First-principles data

Task: estimate the r²SCAN result for tetragonal LaRh$_{2}$B$_{2}$C (space group #139).
Answer: enthalpy of formation -0.67 eV/atom

Q: What does r²SCAN give for orthorhombic LaRuC$_{2}$ (space group #38)?
A: The enthalpy of formation is -0.25 eV/atom.

Q: What does r²SCAN give for triclinic Na$_{2}$Rh$_{2}$F$_{13}$ (space group #1)?
A: The enthalpy of formation is -1.86 eV/atom.

Task: estimate the r²SCAN result for Zn2GeO4 (space group I-42m).
Answer: enthalpy of formation -1.70 eV/atom

Task: estimate the MACE-MPA-0 (machine-learned potential) result for orthorhombic ordered W$_{0.6}$Mo$_{0.4}$Si$_{2}$ (space group #69).
Answer: enthalpy of formation -0.42 eV/atom

Task: estimate the r²SCAN result for Sr3MnFe2O8 (space group P4/mmm).
Answer: enthalpy of formation -2.45 eV/atom

Task: estimate the PBEsol result for L12 MnPt3 (space group Pm-3m).
Answer: enthalpy of formation -0.31 eV/atom

Q: What does r²SCAN give for Ta3Fe2OsSb3 (space group I-4m2)?
A: The enthalpy of formation is -0.22 eV/atom.

Q: What does r2SCAN+rVV10 give for cubic Cs$_{4}$Sn$_{3}$I$_{12}$ (space group #229)?
A: The enthalpy of formation is -1.03 eV/atom.

Q: What does r²SCAN give for orthorhombic Nb$_{5}$Ga$_{13}$ (space group #65)?
A: The enthalpy of formation is -0.36 eV/atom.

Task: estimate the PET-OMat-S (machine-learned potential) result for cubic ordered SrTe$_{0.25}$Se$_{0.75}$ (space group #221).
Answer: enthalpy of formation -1.96 eV/atom

Task: estimate the PBE result for tetragonal Li$_{7}$O$_{2}$Br$_{3}$ (space group #139).
Answer: enthalpy of formation -1.53 eV/atom

Experimentally, NbN (phase not stated) has a formation enthalpy of -59 kcal/mol (298 K).
Task: estimate the r²SCAN result for cubic NbN (space group #221).
Answer: enthalpy of formation -0.73 eV/atom

Experimentally, GeSe (Pnma) has a formation enthalpy of -50.3 kJ/mol, or -0.26066 eV/atom (298.15 K).
Q: What does optB86b-vdW give for orthorhombic GeSe (space group #59)?
A: The enthalpy of formation is -0.24 eV/atom.

Q: What does PBE give for tetragonal CsTcO$_{4}$ (space group #88)?
A: The enthalpy of formation is -1.78 eV/atom.

Q: What does r²SCAN give for orthorhombic RbMgAlF$_{6}$ (space group #74)?
A: The enthalpy of formation is -3.73 eV/atom.

Q: What does r²SCAN give for PbBiO4 (space group P312)?
A: The enthalpy of formation is -0.94 eV/atom.

As measured, PtGa (P213) has a formation enthalpy of -114.6 kJ/mol (298 K, direct synthesis calorimetry).
Task: estimate the r²SCAN result for FeSi-type PtGa.
Answer: enthalpy of formation -0.68 eV/atom

Q: What does r2SCAN+rVV10 give for anti-Ruddlesden–Popper Ba4As2O (space group I4/mmm)?
A: The enthalpy of formation is -1.80 eV/atom.

Task: estimate the PBE result for cubic ordered MgSe$_{0.75}$S$_{0.25}$ (space group #221).
Answer: enthalpy of formation -1.27 eV/atom

Task: estimate the r2SCAN+rVV10 result for trigonal Co$_{2}$TiTa$_{2}$Te$_{4}$ (space group #164).
Answer: enthalpy of formation -0.34 eV/atom

Task: estimate the r²SCAN result for cubic CsCaLuF$_{6}$ (space group #216).
Answer: enthalpy of formation -3.99 eV/atom

Q: What does r²SCAN give for rhombohedral Y$_{2}$ScNi$_{2}$ (space group #148)?
A: The enthalpy of formation is -0.32 eV/atom.

Q: What does r2SCAN+U+rVV10 give for monoclinic Mn$_{2}$F$_{5}$ (space group #15)?
A: The enthalpy of formation is -2.84 eV/atom.

Q: What does r²SCAN give for orthorhombic Cs$_{2}$Cd$_{3}$Pb (space group #51)?
A: The enthalpy of formation is -0.14 eV/atom.

Q: What does r²SCAN give for NbH3 (space group Pm-3n)?
A: The enthalpy of formation is 0.03 eV/atom.

Q: What does PBE give for tetragonal BaCuSn (space group #129)?
A: The enthalpy of formation is -0.39 eV/atom.

Task: estimate the r2SCAN+rVV10 result for BrCl (space group Cmcm) (no spin).
Answer: enthalpy of formation -0.13 eV/atom

Q: What does r²SCAN give for Fe3GaAs (space group P-6m2)?
A: The enthalpy of formation is -0.07 eV/atom.

Measurements on KTaO3 (Pm-3m) find a formation enthalpy of -1408 kJ/mol (perovskite, powder, calorimetry).
Task: estimate the PBEsol result for KTaO3 (space group Pm-3m).
Answer: enthalpy of formation -2.75 eV/atom

Task: estimate the r2SCAN+U result for orthorhombic BaFe$_{3}$(PO$_{4}$)$_{3}$ (space group #74).
Answer: enthalpy of formation -2.45 eV/atom

Q: What does r²SCAN give for tetragonal RbNi$_{2}$Se$_{2}$ (space group #139)?
A: The enthalpy of formation is -0.63 eV/atom.